Simulation summary

Sb2SSeTe in R3m, nanosheet, layer count 1 | PET-MAD-S 1.6+D3(BJ) (machine-learned potential) | cleaving energy: 0.36 J/m²
Hf3VGeBi in P4/nmm | r2SCAN+rVV10 | formation energy per atom: -0.37 eV/atom
Sn3S2Br2 in C2/m | hybrid DFT (HSE06) | theoretical smallest direct band-gap energy Eg,dir: 1.72 eV
Hf2Zr3Ti2N7 in C2/m, uniaxial [001] strain of -3%, laterally clamped | SevenNet-0 (machine-learned potential) | total energy per atom referenced to zero strain: 16.44 meV per atom | axial stress under uniaxial loading (tensile positive): -16.47 GPa
antifluorite diberyllium carbide, under 20 GPa pressure | RPBE | atomic volume: 6.4 Å³ per atom [experimental value: Be2C (Fm-3m) at ambient pressure: volume = 6.77 Å³/atom (diffraction)]
Al5AsO9 in P-3 | hybrid DFT (HSE06) | theoretical Eg: 5.25 eV
NdCuOTe in P4/nmm, temperature: 600, doping: 20 | DFT (r2SCAN) | p-type S²σ along the best axis normalized to the polycrystalline value: 1.47
VNbCN in R3m | DFT-PBEsol | resistivity ρ at 300 K: 51.8 μΩ cm
δ′-niobium(III) nitride, (0001) biaxial strain, ε = +2% | DFT-PBEsol | atomic volume: 10.7 Å³ per atom [experimental value: unstrained NbN (P63/mmc): volume = 10.55 Å³/atom (diffraction)]
KZn2As2 in I4/mmm | rev-vdW-DF2 | density: 4.62 g cm⁻³ | DOS(EF): 0.34 per eV per atom
(010)-oriented ordered Ge0.5Si0.5O2 surface in P21/c, slab thickness = 8.7 Å | DFT-PBEsol | valence band maximum below the vacuum level: 8.30 eV
TiCoAs in Pnma | DFT-PBE | density: 7.42 g cm⁻³ | signed distance to the hull of all other phases (positive above): 45 meV per atom | atomisation energy per atom: 5.22 eV/atom | DOS(EF): 0.22 per eV per atom